{"formula": "trigonal LiBiMnF6", "sg": "#163", "xc": "r²SCAN+U", "magnetic moment [μ_B/atom]": 0.0}
{"formula": "tetragonal BaCrS2", "sg": "#129", "case": "-1.5% biaxial strain in the (001) plane", "xc": "WC", "magnetic moment [μ_B/atom]": 1.0}
{"formula": "tetragonal Ni6SnTe2", "sg": "#107", "xc": "DFT (r2SCAN)", "remark": "the magnetic order is undecided", "magnetic moment [μ_B/atom]": 0.0}
{"formula": "FePt6Ni", "sg": "P4/mmm", "case": "+2% biaxial strain in the (001) plane", "xc": "WC", "magnetic moment [μ_B/atom]": 0.6}
{"formula": "CsPaO3", "sg": "P63/mmc", "xc": "DFT (r2SCAN)", "magnetic moment [μ_B/atom]": 0.0}
{"formula": "tetragonal Ti3NbRu3Co", "sg": "#99", "xc": "DFT-PBEsol", "magnetic moment [μ_B/atom]": 0.2}
{"formula": "rhombohedral FrCr(SeO4)2", "sg": "#148", "xc": "r²SCAN+U", "magnetic moment [μ_B/atom]": 0.2}
{"formula": "triclinic EuPd(IO3)4", "sg": "#1", "xc": "DFT (r2SCAN)", "magnetic moment [μ_B/atom]": 0.4}
{"formula": "Heusler MnFe2Si", "xc": "DFT (LDA)", "magnetic moment [μ_B/atom]": 0.8, "expt.": "saturation moment per atom = 0.575 μB (saturation magnetization)"}
{"formula": "monoclinic UP2O8I", "sg": "#12", "xc": "DFT (r2SCAN)", "magnetic moment [μ_B/atom]": 0.0}
{"formula": "cubic Cs2AgAmI6", "sg": "#225", "xc": "r²SCAN+rVV10", "magnetic moment [μ_B/atom]": 0.6}
{"formula": "tetragonal PtNi2Ga", "sg": "#119", "xc": "rMS-RPBEl", "magnetic moment [μ_B/atom]": 0.2}
{"formula": "orthorhombic Na11Zn2O8", "sg": "#25", "xc": "DFT (r2SCAN)", "magnetic moment [μ_B/atom]": 0.0}
{"formula": "monoclinic Ba6Pd2As", "sg": "#12", "xc": "r²SCAN+rVV10", "magnetic moment [μ_B/atom]": 0.1}
{"formula": "rhombohedral Hf4ZnPb2C2", "sg": "#160", "xc": "DFT (r2SCAN)", "magnetic moment [μ_B/atom]": 0.0}
{"formula": "tetragonal Hf2VAl", "sg": "#123", "xc": "DFT (r2SCAN)", "magnetic moment [μ_B/atom]": 0.5}